First-principles data

With r²SCAN, we obtain for half-Heusler LiCdSb an average volume per atom of 24.9 Å³ per atom.

Calculations on nickel monoboride (No. 63) (at 9 gigapascals) with GGA-PBEsol yield an average volume per atom of 7.6 Å³ per atom. In the lab, NiB (Cmcm) at ambient pressure shows a volume of 8.02 Å³/atom (diffraction).

With LDA, we obtain for BST50 (No. 225) an average volume per atom of 11.9 Å³ per atom.

With SevenNet-l3i5 (machine-learned potential), we obtain for TiCl2 (Fm-3m) an average volume per atom of 21.0 Å³ per atom.

With vdW-DF-cx, we obtain for Zr3ICl2 (C2/m) an average volume per atom of 24.9 Å³ per atom.

Calculations on lutetium(III) telluride (No. 70) with r2SCAN+rVV10 yield an average volume per atom of 32.5 Å³ per atom.

With vdW-DF-cx, we obtain for delafossite copper gallium oxide (No. 166) (at 2.5 gigapascals) an average volume per atom of 11.0 Å³ per atom. In experiments on CuGaO2 (R-3m) at ambient pressure, the volume is 11.32 Å³/atom (diffraction).

Calculations on TaMoN2 (P63/mmc) with r²SCAN yield an average volume per atom of 10.4 Å³ per atom.

Calculations on Al3Au (I4/mmm) with GGA-PBEsol yield an average volume per atom of 16.3 Å³ per atom.

With r²SCAN, we obtain for rubidium (No. 229) an average volume per atom of 94.7 Å³ per atom. Experiment gives Rb (Im-3m) a volume of 87.10 Å³/atom (5 K, diffraction).

With rev-vdW-DF2, we obtain for Hg3(SO4)S2 (No. 8) an average volume per atom of 19.0 Å³ per atom.

With r²SCAN, we obtain for Sc2RhIr (No. 123) an average volume per atom of 16.6 Å³ per atom.

Calculations on ordered Sn0.25Si0.75 (No. 156) with GFN1-xTB (tight binding) yield an average volume per atom of 24.1 Å³ per atom.

Calculations on BaCe2Rh6 (No. 164) with GGA-PBE yield an average volume per atom of 18.9 Å³ per atom.

With r²SCAN, we obtain for LaPt2Sn2 (No. 194) an average volume per atom of 24.1 Å³ per atom.

With GGA-PBE, we obtain for In2ZrF6 (No. 15) an average volume per atom of 23.7 Å³ per atom.

Calculations on CsK2P (No. 225) with AM05 yield an average volume per atom of 33.6 Å³ per atom.

With r2SCAN+U, we obtain for SrMgCo2O6 (C2/c) an average volume per atom of 12.7 Å³ per atom.

Calculations on hexagonal lanthanum oxide (No. 164) with GGA-PBE yield an average volume per atom of 16.7 Å³ per atom. Experimentally, La2O3 (Ia-3) has a volume of 18.62 Å³/atom (diffraction).

Calculations on hcp Rh (P63/mmc) (at 1.5 GPa) with MEAM (force field) yield an average volume per atom of 13.7 Å³ per atom. Measurements on Rh (Fm-3m) at ambient pressure find a volume of 13.75 Å³/atom (diffraction).

Calculations on CaF2 (P42/mnm) (no spin) with r²SCAN yield an average volume per atom of 15.8 Å³ per atom. As measured, CaF2 (Fm-3m) has a volume of 13.59 Å³/atom (diffraction).

Calculations on K4ZnAs2 (R-3m) with r2SCAN+rVV10 yield an average volume per atom of 35.6 Å³ per atom. In experiments on K4ZnAs2 (R-3m), the volume is 36.67 Å³/atom (293 K, diffraction).

Calculations on Na2HgO2 (I4/mmm) (-1.5% biaxial strain in the (001) plane) with r²SCAN yield an average volume per atom of 14.8 Å³ per atom. Measurements on unstrained Na2HgO2 (I4/mmm) find a volume of 15.58 Å³/atom (diffraction).

With PET-MAD-S 1.6 (machine-learned potential), we obtain for α-magnesium hydride (No. 136) an average volume per atom of 10.0 Å³ per atom. As measured, MgH2 (P42/mnm) has a volume of 10.27 Å³/atom (diffraction).